- CaNiMoO(PO4)2 [Pnma]: r2SCAN+U total magnetic moment per atom 0.00 μB/atom
- C2GeNNb4 [P-6m2]: DFT (r2SCAN) formation energy per atom -0.73 eV atom⁻¹
- 6H-SiC(0001)/YC2 interface: DFT (r2SCAN) interfacial energy σ 1.61 J/m²
- ordered In0.25Al0.75N [Pm]: WC mean atomic volume 11.7 Å³/atom
- Au2GaPb2 [Cmc21], -2.25% uniaxial strain along [100], other dimensions held: DFT-PBEsol computed E_gap 0.00 eV
- Bi2GeO5 [Cmc2_1], V_Bi: r2SCAN with HSE06 band edges (remark: further charges may be stable) ε(+3/+2) − E_v 0.38 eV, E_c − ε(+3/+2) 3.38 eV, ε(+2/+1) − E_v 0.75 eV, E_c − ε(+2/+1) 3.01 eV, ε(+1/-3) − E_v 1.24 eV, E_c − ε(+1/-3) 2.52 eV
- As17Sb13Te26Se44 glass: r2SCAN+rVV10 (remark: a learned potential made the glass) harmonic heat capacity at 100 K 0.199 kJ/(kg K), harmonic heat capacity at 150 K 0.227 kJ/(kg K), harmonic heat capacity at 200 K 0.239 kJ/(kg K), harmonic heat capacity at 250 K 0.246 kJ/(kg K), harmonic heat capacity at 300 K 0.249 kJ/(kg K), harmonic heat capacity at 400 K 0.253 kJ/(kg K)
- tetragonal FLaO, La_i: hybrid DFT (HSE06) ε(+3/+2) − E_v 3.55 eV, E_c − ε(+3/+2) 2.81 eV
- Al5Ti2Y [I4/mmm]: DFT (r2SCAN) formation energy per atom -0.43 eV atom⁻¹
- Ca2N4PuTh [P2/m]: DFT (r2SCAN) V_zz(Th) 34.3 ×10²¹ V/m², Th quadrupolar asymmetry parameter η_Q 0.10, magnitude of the Th quadrupole coupling constant 2581 MHz, highest-frequency Th NQR line 773 MHz
- Mo2O8VW [P2/m]: DFT (r2SCAN) DOS within ~0.4 eV of E_F 0.457 states/eV per atom
- Nb2MoCN2 [Amm2]: DFT-PBEsol DOS within ~0.4 eV of E_F 0.224 states/eV per atom, highest Γ-point phonon frequency of the simulation cell 678.8 1/cm
- O8PbSn3 [Immm], at the lattice parameters of Mo3PbO8: SCAN+rVV10 computed E_gap 0.71 eV
- Ca4CuP3 [P6_3/mmc]: DFT (r2SCAN) distance to the convex hull 105 meV/atom, cohesive energy (E_coh) 3.90 eV atom⁻¹, ρ_calc 2.81 g cm⁻³
- Cl4KMnRb [P2_1/m]: r2SCAN+U+rVV10 average Rb Bader charge 0.88 e, average K Bader charge 0.86 e, average Mn Bader charge 1.37 e, average Cl Bader charge -0.78 e
- Lu2CH2 [P-3m1]: DFT (r2SCAN) imaginary dielectric function ε_2 (interband only) at 0.5 eV 0.00, imaginary dielectric function ε_2 (interband only) at 0.75 eV 0.06, imaginary dielectric function ε_2 (interband only) at 1 eV 1.6, imaginary dielectric function ε_2 (interband only) at 1.25 eV 6.9, imaginary dielectric function ε_2 (interband only) at 1.5 eV 6.7, imaginary dielectric function ε_2 (interband only) at 2 eV 9.0
- Ca3CuZn [C2/m]: DFT (r2SCAN) V_zz(Cu) 2.74 ×10²¹ V/m², Cu quadrupolar asymmetry parameter η_Q 0.48, magnitude of the Cu quadrupole coupling constant 14.6 MHz, highest-frequency Cu NQR line 7.55 MHz, V_zz(Zn) -1.44 ×10²¹ V/m², Zn quadrupolar asymmetry parameter η_Q 0.53
- KMnO12P4 [C2/m]: r2SCAN+U hole effective mass along a direction 13° from [10−1] 46 m_e
- O6Pb2PtPu [C2/m]: DFT (r2SCAN) distance to the convex hull 101 meV/atom, cohesive energy (E_coh) 4.85 eV atom⁻¹, ρ_calc 10.49 g cm⁻³, formation energy with SOC -1.674 eV atom⁻¹
- F6Fr5Tl [C2/m]: DFT (r2SCAN) hole effective mass along a direction 5° from [10−1] 3.4 m_e, hole effective mass along a direction 5° from [101] 22 m_e, hole eff. mass (b direction) 23 m_e
- BN [F-43m]: r2SCAN+rVV10 elastic shear modulus 405 GPa, elastic modulus (E) 905 GPa; vs measured: shear modulus 410 GPa (zincblende, ceramic, resonance ultrasound spectroscopy with micromechanics correction), Young's modulus 900 GPa (cubic)
- NiIn10S10 [Pbam]: r2SCAN shifted to the HSE06 gap a-axis refractive index at 589 nm 3.90, n_b(589 nm) 3.51, refractive index n_c at 589 nm 3.02
- C24H24O2S6 [P-1]: r2SCAN+rVV10 shifted to the HSE06 gap refractive index in the long-wavelength limit 2.81, high-frequency relative permittivity 7.90, optical constant n at 589 nm 2.02, birefringence Δn at long wavelengths 2.308, refractive-index anisotropy at 589 nm 1.608, direct absorption edge (α = 1 μm⁻¹) 0.84 eV
- O12Si3W2 [Cccm]: DFT-PBEsol mean atomic volume 12.5 Å³/atom